First-principles data

With GW (G0W0 from PBE), we obtain for orthorhombic CLi in Immm, no. 71 (+1.6% biaxial strain in the (001) plane) a theoretical smallest direct gap of 5.732 eV.
Calculations on trigonal CaP2Zn2 in P-3m1, no. 164 with GW (G0W0 from PBE) yield a theoretical smallest direct gap of 1.795 eV.
With DFT (LDA), we obtain for Ge2STe in R3m (+0.75% biaxial strain in the (0001) plane) a theoretical smallest direct gap of 0.368 eV.
With HSE06@PBE, we obtain for argutite (GeO2) a theoretical smallest direct gap of 3.412 eV. In experiments on it, the band gap is 4.68 eV (rutile).
With GW (G0W0 from PBE), we obtain for cooperite (PtS) (at 7.5 GPa) a theoretical smallest direct gap of 0.820 eV. As measured, PtS (tetragonal, B17, P42/mmc) at ambient pressure has an optical gap of 0.8 eV (polycrystal).
With rev-vdW-DF2, we obtain for rhombohedral Ge4SSnTe4 in R3m, no. 160 (+1.5% biaxial strain in the (11-20) plane) a theoretical smallest direct gap of 0.628 eV.
With HSE06@PBE, we obtain for tetragonal Al3P2Sb in I-4m2, no. 119 (+1.6% biaxial strain in the (001) plane, other dimensions held) a theoretical smallest direct gap of 1.828 eV.
Calculations on delafossite CuO2Rh with DFT-PBEsol yield a theoretical smallest direct gap of 0.937 eV.
Calculations on rock-salt ClLi (+3.6% biaxial strain in the (001) plane) with HSE06@PBE yield a theoretical smallest direct gap of 7.515 eV. In experiments on unstrained ClLi (Fm-3m), the band gap is 9.5 eV (approximate, exciton absorption not clearly separated, optical absorption).
With HSE06@PBE, we obtain for cubic CaO4Zn3 in P-43m, no. 215 a theoretical smallest direct gap of 3.177 eV.
Calculations on orthorhombic AlAs3In2 in Imm2, no. 44 (on the lattice of In2AlP3) with revTPSS yield a theoretical smallest direct gap of 1.164 eV.
With hybrid DFT (HSE06), we obtain for anatase-type O2Sn a theoretical smallest direct gap of 3.719 eV. Experiment gives O2Sn (rutile, P42/mnm) a band gap of 3.8 eV (powder, UV-vis-NIR diffuse reflectance).